Calculated properties

[DFT-r2SCAN] YIrAl (space group Pnma): net moment = 0.00 μB/atom
[DFT-r2SCAN] Ti10Ta5C12 (space group P31m), (2-1-14) surface plane: surface energy = 2.29 J/m2
[DFT-HSE06] Ba3PSb (space group Pmmn): calculated smallest direct gap = 1.162 eV, median energy of the optical transitions = 3.767 eV
[HSE06 with spin–orbit coupling] Rb2PdI2Br4 (space group I4/mmm): undoped Seebeck coefficient (a, 600 K) = 110 μV/K, undoped Seebeck coefficient (a, 900 K) = 118 μV/K, undoped Seebeck coefficient (c, 600 K) = -726 μV/K, undoped Seebeck coefficient (c, 900 K) = -525 μV/K
[DFT-PBEsol] TiO2 (space group C2/m): density = 3.43 g/cm³, energy above competing phases = 44 meV/atom; vs expt.: TiO2 (rutile, P42/mnm): density 4.2 g/cm³ (293 K)
[DFT-r2SCAN] CaAg6O8 (space group Fm-3m): plasma frequency = 2.38 eV, rms Fermi velocity = 2.66 ×10⁵ m/s, resistivity times mean free path = 24.1 ×10⁻¹⁶ Ω m²
[r²SCAN with spin–orbit coupling] TbH3 (space group P-3c1) (remark: The undoped crystal's own electrons and holes change the coefficient by 10 μV/K or more up to 10¹⁹ per cm³ at 300 K, up to 10¹⁹ at 600 K and up to 10²⁰ at 900 K, and the second set's often at heavier doping and lower temperature too. Those values hang on the gap, and on giving electrons and holes the same relaxation time. r2SCAN can close a real gap. In the DFT code and without spin-orbit coupling, HSE06 gives these bands a gap of 0.27 eV): undoped Seebeck coefficient (300 K) = 16 μV/K, undoped Seebeck coefficient (600 K) = 16 μV/K, undoped Seebeck coefficient (900 K) = 15 μV/K
[DFT-r2SCAN] Ba2As3O6Br (space group P2_1/m): energy of formation = -2.05 eV/atom
[r²SCAN+rVV10 with HSE06 band edges] ordered AgIn0.5Al0.5Te2 (space group I-4), V(Te): transition level above valence band (+2/0) = 0.25 eV, transition level below conduction band (+2/0) = 1.27 eV, transition level above valence band (0/-1) = 0.83 eV, transition level below conduction band (0/-1) = 0.69 eV, transition level above valence band (-1/-2) = 1.22 eV, transition level below conduction band (-1/-2) = 0.30 eV
[r²SCAN with spin–orbit coupling] Li4Bi2O5 (space group P-1): valence spin splitting = 0.00 meV, valence spin splitting coefficient α = 0.00 eV Å, conduction spin splitting = 0.00 meV, conduction spin splitting coefficient α = 0.00 eV Å
[DFT-r2SCAN] Hf2InC MAX phase (space group P63/mmc): longitudinal speed of sound = 4.90 km/s, transverse speed of sound = 2.98 km/s, Debye temperature = 376 K; vs expt.: Debye temperature 330 K (211 MAX phase, calorimetric)
[DFT-r2SCAN] Cu9O2(PO4)4(OH)2 (space group P-1): bulk over shear modulus = 2.22, longitudinal sound speed = 6.14 km/s, transverse sound speed = 3.26 km/s, mean sound speed = 3.64 km/s, Debye temperature = 491 K, minimum lattice thermal conductivity = 1.4 W/(m K)
[a hybrid's calculation of manganese's light (HSE06 ΔSCF on r²SCAN+U's structure, scaled to measurement)] Mg3(PO4)2-III: energy of Mn²⁺'s emission = 1.8 eV
[DFT-r2SCAN] Zr12IrIn3 (space group P4/mmm): colour CIELAB (L*) = 81, colour CIELAB (a*) = 0.00, colour CIELAB (b*) = 4, colour CIELAB (C*) = 4
[DFT-HSE06] Rb3LiCr2Br9 (space group P-3m1): sizes of the largest moments within atomic spheres (Cr) = 3.27 μB
[DFT-r2SCAN] 211 MAX phase Cr2AlC: net moment = 0.00 μB/atom